DFT results

AuV3 (space group Cmmm, orthorhombic) | r2SCAN | CIELAB lightness L* 80 | a* coordinate in CIELAB color space 2 | CIE b* 2 | CIELAB chroma 2
HfLi2Rh2Sn2Ti (space group P-4m2, tetragonal) | r2SCAN shifted to the HSE06 gap | long-wavelength limit of the optical refractive index n∞ 4.07 | electronic dielectric constant 16.6 | 589 nm refractive index 6.17 | long-wavelength birefringence 0.021 | birefringence at a wavelength of 589 nm 0.156 | direct absorption onset at α = 1 μm⁻¹ 1.93 eV
C4N4PtZn (space group P42/mcm, tetragonal), (102) facet, N (out of CN) termination above C (out of CN) and CN, from the bulk band edges | r2SCAN | surface EA 3.1 eV
Ag8Pt (space group I4/mmm, tetragonal) | r2SCAN | DOS(EF) (with SOC) 0.25 per eV per atom
fluorite CaF2, -2% uniaxial strain along [110] | r2SCAN+D4 | static dielectric constant 7 [experimental value: unstrained CaF2 (Fm-3m): static permittivity = 6.76 (at 0.1 MHz)]
Ca6AgZn (space group I4/mmm) | r2SCAN | bulk modulus 24 GPa
La5CoRe3O16 (space group P-1) | HSE06 | calculated smallest valence-to-conduction band separation at the same k-point 1.48 eV
KZnBr3·2H2O (space group P21/c) | HSE06 | calculated smallest valence-to-conduction band separation at the same k-point 5.14 eV | calculated band gap with SOC 4.99 eV | calculated minimum vertical band gap in the presence of SOC 4.99 eV
Ag2LiNaSe4Zn2 (space group C222, orthorhombic), on the lattice of K2NaLiZn2Se4 | optB88-vdW | density of states within about 0.2 eV of the Fermi energy 0.129 states/eV per atom
Al3NP2 (space group P63mc, hexagonal), at 7.5 GPa | PET-OMAD-S (machine-learned potential) | average volume per atom 16 A^3/atom
Cu3NbSeTe3 (space group R3m, rhombohedral), (11-20) facet, a half-occupied layer of Cu2Te2 termination above CuNbTeSe | r2SCAN+rVV10 | surface energy γ 0.7 J m-2
Pt2Ta (space group Immm, orthorhombic), (015) facet | r2SCAN | WF 5.0 eV
Ag2Ga2Se3Te (space group C2, monoclinic) | r2SCAN+rVV10 shifted to the HSE06 gap | n(589 nm) nearly ⊥ bc 3.05 | real part of the refractive index for E ∥ b at 589 nm 3.13 | refractive index n for 589 nm light polarised at 3° to the c axis 3.17
La2S5Th (space group Pnma, orthorhombic), at 300 K | r2SCAN | phonon frequency at 50% of cumulative κ_lat (grain size 100 nm) 47 1/cm | phonon frequency at 90% of cumulative κ_lat (grain size 100 nm) 125 1/cm
AlLa2Si (space group Amm2, orthorhombic) | PBEsol | average volume per atom 26 A^3/atom
InSbSe3 (space group Cmc21, orthorhombic), -3% uniaxial strain along [100] | rVV10 | lowest optical-branch frequency at the BZ center (negative for an imaginary mode) 22.89 1/cm
Re (0001)/SrMoO3 (110) interface | r2SCAN+rVV10 | reversible work per unit area to separate the interface into two free surfaces 2.46 J m-2 | adhesion work (no more than twice the surface energy of the metal) 2.46 J m-2 | equilibrium wetting angle θeq 103 deg | equilibrium interface separation deq 1.37 Å
S4SeTeZn6 (space group P3m1, trigonal) | PBEsol (remark: without LO-TO splitting) | highest-frequency Γ mode without LO–TO splitting 334 1/cm
Pt2Te3 (0001) (R-3m)/MgO (100) (Fm-3m) junction | r2SCAN+rVV10 | shortest film–substrate distance 3.27 Å | interface dipole 0.487 eV
FNa5O16Si4Tb4 (space group I-4, tetragonal), neutral vacancy on the O sublattice (VO), site 8g at 0.2 0.76 0.07, O-rich | r2SCAN | E_f (unrelaxed) 6.44 eV | change in the non-4f part of the net moment 0.0 Bohr magnetons
ScRhNiIn (space group F-43m) | r2SCAN | mass density 8.416 g/cm^3 | avg. NN distance rNN 2.741 Å | lattice parameter a 6.330 Å | average distance from the In site to its 8 nearest neighbors 2.741 Å
FNaO4PY (space group C2/m, monoclinic) | r2SCAN | electronic dielectric constant 2.77 | ε_ionic 7.24 | refractive index n 1.66 | optical anisotropy Δn 0.031 | optical reflectivity at photon energies below Eg 0.062 | electronic dipole polarizability 8.51 Å³ per formula unit
SrNpTaO6 (space group P-31c) | r2SCAN | energy above the convex hull 104 meV/atom | atomisation energy per atom 6.71 eV atom⁻¹ | mass density 7.18 g/cm^3 | formation energy per atom including spin-orbit coupling -3.252 eV atom⁻¹
AsErOZn (space group P4/nmm, tetragonal) | r2SCAN+SOC | Seebeck coefficient Sa of the undoped material at 900 K 460 uV/K | thermoelectric power of the undoped crystal parallel to the c axis at 900 K -469 uV/K
rocksalt HPd | RPBE | average volume per atom 9 A^3/atom [experimental value: volume = 8.52 Å³/atom (diffraction)]
Na2Sr2Tl (space group I4/mmm, tetragonal) | r2SCAN | DOS(EF) (with SOC) 0.57 per eV per atom
Co2NiW (space group I-4m2, tetragonal) | LDA | calculated bandgap 0.0 eV
CaCu3Ga2Ta2O12 (space group Pn-3) | r2SCAN shifted to the HSE06 gap | direct absorption onset at α = 10 μm⁻¹ 4.04 eV | direct contribution to the absorption coefficient at 589 nm 0.00 per μm | limiting efficiency of a 0.5-micrometre-thick solar cell based on the direct absorption spectrum 0.2 %
Al6MgRu5 (space group Immm, orthorhombic) | r2SCAN | plasma energy 3.75 eV | r.m.s. Fermi speed 5.89 ×10⁵ m/s | product of resistivity and mean free path 21.7 ×10⁻¹⁶ Ω m² | minimum plasma energy ħω_p 3.02 eV | ωp,max 4.58 eV | product of bulk resistivity and mean free path (ρ0λ) along the optimal axis 16.7 ×10⁻¹⁶ Ω m²
alpha-Bi2Mg3 (space group P-3m1, trigonal) | HSE06+SOC | intrinsic thermopower at 300 K -35 uV/K | intrinsic thermopower at 600 K -60 uV/K | intrinsic thermopower at 900 K -76 uV/K
N4TiZr3 (space group R-3m, rhombohedral) | r2SCAN | r2SCAN plasma frequency 7.03 eV | ρ(300 K) for 8 nm × 8 nm wire from r2SCAN 31.5 μΩ-cm | phonon-limited resistivity at 77 K from the Ziman formula (r2SCAN) 2.03 μΩ-cm | Drude momentum relaxation time at T = 300 K calculated with r²SCAN 4.7 fs | phonon-limited temperature coefficient of resistivity α (r2SCAN, 300 K) 0.420 % per K | resistivity anisotropy ρ_max/ρ_min (r2SCAN) 1.05
C2Mo2N4Nb3V (space group Cm, monoclinic) | MACE-MPA-0 (machine-learned potential) (remark: without LO-TO splitting) | highest-frequency Γ mode without LO–TO splitting 607 1/cm